Computed values

With evGW@r²SCAN, we obtain for BaCu2Se2 (Pnma) (+3% biaxial strain in the (001) plane) a computed band gap Eg of 1.3 eV. Experiment gives unstrained BaCu2Se2 (Pnma) a band gap of 1.63 eV (diffuse reflectance).
With DFT (PBEsol), we obtain for BeZnO2 (I-42d) a computed band gap Eg of 2.7 eV.
Calculations on K3PdSc2O6 (C2/m) with r²SCAN shifted to the HSE06 gap yield a refractive index extrapolated to infinite wavelength of 2.04, an optical permittivity ε_opt of 4.18, an optical constant n at 589 nm of 2.15, a double refraction at long wavelengths of 0.172, a birefringence at 589 nm of 0.229 and an energy at which direct absorption first reaches 1 per micrometre of 2.60 eV.
With HSE06 with spin–orbit coupling, we obtain for WMoSe3S (P-6m2) a Seebeck coefficient along a at zero doping and T = 600 K of -194 μV/K and a Seebeck coefficient along a at zero doping and T = 900 K of -159 μV/K.
With r²SCAN+U, we obtain for chromium(II,III) oxide (I41/amd) a d(log moment)/d(log volume) of 0.17 and a modulus of hydrostatic compression of 154 GPa.
With r²SCAN+rVV10, we obtain for melt-quenched amorphous Si28.8Y11.2O31.2N28.8 (remark: a learned potential made the glass) a density d of 3.62 g/cm³.
With r²SCAN shifted to the HSE06 gap, we obtain for LaCdAsO (P4/nmm) a computed E_onset − Eg of 0.05 eV, an energy at which direct absorption first reaches 10 per micrometre of 2.52 eV, a direct contribution to the absorption coefficient at 589 nm of 2.5 per μm and an ideal PCE at 0.5 μm absorber thickness (direct transitions only) of 23.7 %.
With r²SCAN+rVV10, we obtain for MnTa2NbS8 (Pmm2) a largest magnetic moment from the spin density integrated over an atomic sphere of 2.52 Bohr magnetons.